{"formula": "W2CoIr3", "sg": "R-3m", "case": "at the lattice parameters of Nb2CoIr3", "xc": "r2SCAN", "remark": "doubtful; without LO-TO splitting", "highest optical phonon frequency at Γ [cm⁻¹]": 351}
{"formula": "Cu2SnS3", "sg": "Imm2", "case": "ε_biax = +1% in the (001) plane", "xc": "MACE-MPA-0 (machine-learned potential)", "remark": "without LO-TO splitting", "highest optical phonon frequency at Γ [cm⁻¹]": 324}
{"formula": "HfZrGe2O8", "sg": "I-4m2", "xc": "r2SCAN", "remark": "without LO-TO splitting", "highest optical phonon frequency at Γ [cm⁻¹]": 915}
{"formula": "SrFe2O6", "sg": "P-31m", "xc": "PBEsol", "remark": "not the ground state; without LO-TO splitting", "highest optical phonon frequency at Γ [cm⁻¹]": 679}
{"formula": "MgCd2ZnTe4", "sg": "Pmm2", "xc": "PET-MAD-S 1.6+D3(BJ) (machine-learned potential)", "remark": "without LO-TO splitting", "highest optical phonon frequency at Γ [cm⁻¹]": 263}
{"formula": "ZnGa2SeS3", "sg": "P1", "xc": "r2SCAN", "remark": "without LO-TO splitting", "highest optical phonon frequency at Γ [cm⁻¹]": 355}
{"formula": "SiH3I", "sg": "Cmc21", "case": "under 4 GPa", "xc": "r2SCAN+D3(BJ)", "remark": "without LO-TO splitting", "highest optical phonon frequency at Γ [cm⁻¹]": 2338}
{"formula": "SrPdP", "sg": "I41md", "case": "-1.5% strain along [100], no Poisson relaxation", "xc": "HSE06", "remark": "without LO-TO splitting", "highest optical phonon frequency at Γ [cm⁻¹]": 307}
{"formula": "Heusler Co2MnGa", "case": "uniaxially strained by +4.5% along [111]", "xc": "HISS", "remark": "doubtful; without LO-TO splitting", "highest optical phonon frequency at Γ [cm⁻¹]": 248, "measured": "Co2MnGa (Fm-3m): highest zone-centre phonon = 260 cm⁻¹ (film, room-temperature infrared reflectance and transmittance)"}
{"formula": "Pt3Cu2", "sg": "P-3m1", "xc": "r2SCAN", "remark": "without LO-TO splitting", "highest optical phonon frequency at Γ [cm⁻¹]": 240}
{"formula": "antifluorite Li2Te", "sg": "Fm-3m", "case": "ε_biax = -0.5% in the (001) plane", "xc": "PBEsol", "remark": "without LO-TO splitting", "highest optical phonon frequency at Γ [cm⁻¹]": 310}
{"formula": "ZrTi2O6", "sg": "P1", "xc": "r2SCAN", "remark": "without LO-TO splitting", "highest optical phonon frequency at Γ [cm⁻¹]": 805}
{"formula": "CoPt2O6", "sg": "P-31m", "xc": "r2SCAN+U", "remark": "without LO-TO splitting", "highest optical phonon frequency at Γ [cm⁻¹]": 631}
{"formula": "Cs5GeAs3", "sg": "Pnma", "xc": "r2SCAN+rVV10", "remark": "without LO-TO splitting", "highest optical phonon frequency at Γ [cm⁻¹]": 289}
{"formula": "Tl2HgSiSe4", "sg": "I-42m", "case": "under +1.2% shear between [110] and [001]", "xc": "HSE06", "remark": "without LO-TO splitting", "highest optical phonon frequency at Γ [cm⁻¹]": 408}
{"formula": "K2PtSe2", "sg": "Immm", "case": "+0.75% shear strain between [100] and [010]", "xc": "r2SCAN", "remark": "without LO-TO splitting", "highest optical phonon frequency at Γ [cm⁻¹]": 215}